Computed values

At the r2SCAN shifted to the HSE06 gap level, Ba10N5ClF4 (R-3m) shows a calculated blueshift of the absorption onset from the bandgap of 0.24 eV, a lowest photon energy with direct absorption coefficient α_dir ≥ 10 μm⁻¹ of 3.00 eV, an α_dir(589 nm) of 0.71 per μm and a maximum theoretical PV efficiency for a 0.5-micrometer-thick absorber (direct absorption only) of 19.1 %. According to PBEsol, MgCoAs (0 1 0) (Pnma) (9.8 Å thick film) has an E_surf of 1.3 J/m2. According to r²SCAN, ScGaO3 (P63cm) has a P_s of 8.4 μC cm⁻², an upper bound on the polarization switching barrier of 2.6 meV atom⁻¹, an upper bound to the double-well depth of the polar distortion of 2.6 meV atom⁻¹, an intrinsic coercive field E_c (upper bound) of 7.0 MV/cm and a nonpolar reference energy per atom above the polar state of 2.6 meV atom⁻¹. According to a learned potential, amorphous silicon-arsenic-tellurium (14 at.% Si, 14 at.% As and 72 at.% Te) has a mass density of 5.046 g/cc, an atomic density (N) of 28.588 atoms/nm³ and a mean coordination number of 2.551. At the r²SCAN level, TiRhIrIn (I-4m2) shows an electric field gradient V_zz at Ti of -0.62 ×10²¹ V/m², an EFG asymmetry parameter η at the Ti site of 0.00, a Ti quadrupolar coupling magnitude of 3.69 MHz, a highest nuclear quadrupole resonance frequency of titanium of 0.791 MHz and an EFG asymmetry parameter η at the Rh site of 0.00. At the r2SCAN+U level, SrMn6O11 (Cmc2_1) shows a centroid of the Sr-projected phonon DOS of 116 1/cm, a centroid of the Mn-projected phonon DOS of 293 1/cm and a centroid of the O-projected phonon DOS of 435 1/cm. At the r²SCAN level, ErFe4Al9Si6 (P4_2/nmc) shows a V/N of 14 Å3/atom. When ErFe4Al9Si6 (P42/nmc) is measured, the volume is 14.26 Å³/atom (298 K, diffraction). At the r²SCAN level, metaboric acid (Cc) shows a calculated minimum direct energy gap of 8.03 eV. At the AFQMC on cohesion (with the RPA's size correction) level, magnesium tin nitride (Pna2_1) shows an E_coh (AFQMC) of 4.20 eV atom⁻¹ and a correlation fraction of the cohesive energy (E_coh^corr/E_coh) of 50 %. According to r2SCAN+SOC, Na2LaAcS4 (P2/m) has a SOC-induced valence-band spin splitting of 0.00 meV, a spin-splitting parameter α of the valence band of 0.00 eV Å, an energy separation of the spin-split conduction bands of 0.00 meV and a conduction-band spin-splitting coefficient α of 0.00 eV Å. At the r²SCAN level, Ti5VZn4 (P4/mmm) shows a bulk modulus K of 124 GPa. At the r2SCAN+rVV10 level, InSn2GeTe4 (P2/m) shows a wavelength of the dip in R(λ) of 510 nm and a reflectance at the dip of 67 %. At the r2SCAN+U shifted to the HSE06 gap level, MnInF6 (P-1) shows a principal refractive index at 589 nm (60° from b) of 1.51, a n (λ = 589 nm, E at 36° to a) of 1.57 and a principal refractive index at 589 nm (47° from b) of 1.59. At the r2SCAN+U level, FeGaTeO6 (P-31c) (at 300 K) shows a phonon frequency at 50% of cumulative κ_lat (grain size 100 nm) of 102 1/cm and a phonon frequency at 90% of cumulative κ_lat (grain size 100 nm) of 282 1/cm. At the r2SCAN with HSE06 band edges level, an interstitial arsenic atom in monoclinic gallium oxide (remark: further charges may be stable) shows a (3+/5+) CTL above the VBM of 1.85 eV, a (3+/5+) CTL below the CBM of 2.32 eV, a (+/3+) CTL above the VBM of 2.79 eV and a (+/3+) CTL below the CBM of 1.39 eV. At the r²SCAN level, Y5InSn2 (I4/mcm) shows an occupation n_5s per Sn atom of 1.3, a barycentre of the filled part of the Sn 5s band referenced to the Fermi energy of -7.61 eV, an occupation n_5p per Sn atom of 3.1 and a barycentre of the filled part of the Sn 5p band referenced to the Fermi energy of -2.25 eV. At the r2SCAN+U level, manganese aluminate (Imma) shows an E_above_hull of 125 meV atom⁻¹ and a ρ of 4.16 g/cc. Experiment gives MnAl2O4 (galaxite, Fd-3m) a density of 4.04 g/cm³ (natural mineral). At the HSE06 level, a randomly substituted solid solution of AgAl(Te1−xSx)2 (x = 0.75) (I-42d) shows a calculated electronic band gap E_g with SOC included of 2.30 eV. At the r²SCAN level, RbBeSb (P-6m2) shows a hole effective mass (harmonic mean over directions) of 0.299 m_e. According to HSE06, RbBe2UCl8 (R-3) has a calculated minimum direct energy gap of 3.46 eV. According to r²SCAN, Sm3ThN4 (Cmmm) has a V/N of 16 Å3/atom. At the HSE06 level, AgAuCuSbTe4 (P222) (using the AgAuCuVTe4 cell parameters) shows a D(E) averaged from about 0.2 eV below to about 0.2 eV above E_F of 0.741 states/eV per atom. At the r²SCAN level, CaNi12 (I4/mmm) shows an electric field gradient V_zz at Ca of 0.14 ×10²¹ V/m², an EFG asymmetry parameter η at the Ca site of 0.00, a Ca quadrupolar coupling magnitude of 0.136 MHz and a highest nuclear quadrupole resonance frequency of calcium of 0.029 MHz. According to r2SCAN+rVV10, SrPb2Te3 (P-3m1) has a hole effective mass (harmonic mean over directions) of 0.251 m_e.